Simulation summary

crystal	space group	case	theory	calculated band gap [eV]	expt.
NOCl	P21/c	-	HSE06	2.75	-
Ruddlesden–Popper Ba3Sn2O7	-	-	GW (G₀W₀@r2SCAN)	3.97	-
GaTa4Te8	F-43m	-	HSE06	0.00	-
scheelite-type BaMoO4	-	-	HSE06	5.59	optical gap = 4.47 eV (scheelite, powder, ball-milled 30 min at 850 rpm, crystallite size 27 nm, UV-Vis absorption)
Mn3Ga2Al2	C2/m	-	r2SCAN	0.00	-
La2NBi	-	(100)-oriented film, about 7 Å thick, with In for the outermost La	HISS	0.00	-
Ba2Zr3O8	C2/m	-	HSE06	5.46	-
La3Rh7Au2	R-3m	-	r2SCAN	0.00	-
LiRhGa2	Fm-3m	-	HSE06	0.00	band gap = 0 eV (a metal, no gap)
BaPuAu2Sn2	P-3m1	-	r2SCAN	0.00	-
SnGePb6	Pmm2	at 1.5 GPa	PBEsol	0.00	-
V3O5F	P-1	-	HSE06	1.10	-